{"formula": "YMnSi (P4/nmm, 6 atoms per cell, powder X-ray diffraction)", "source": "experimental", "conventional cell volume [Å³]": 113.2}
{"formula": "GaAs (zincblende, F-43m, Z = 4)", "source": "experimental", "conventional cell volume [Å³]": 180.7}
{"formula": "Fe3W3C (cubic, Fd-3m, 112 atoms per cell)", "source": "experimental", "conventional cell volume [Å³]": 1346}
{"formula": "YbNi2 (cubic MgCu2 type Laves phase, Fd-3m, 24 atoms per cell, single crystal, powder XRD)", "source": "experimental", "conventional cell volume [Å³]": 356.7}
{"formula": "UNi2Ge2 (I4/mmm, 10 atoms per cell, diffraction)", "source": "experimental", "conventional cell volume [Å³]": 159.6}
{"formula": "ZnH24IrC20N8F6 (P42/n, 120 atoms per cell, 122 K, diffraction)", "source": "experimental", "conventional cell volume [Å³]": 1262}
{"formula": "Fe2B (CuAl2 type, I4/mcm, 12 atoms per cell)", "source": "experimental", "conventional cell volume [Å³]": 111}
{"formula": "NiIn (CsCl type, Pm-3m, Z = 1)", "source": "experimental", "conventional cell volume [Å³]": 29.76}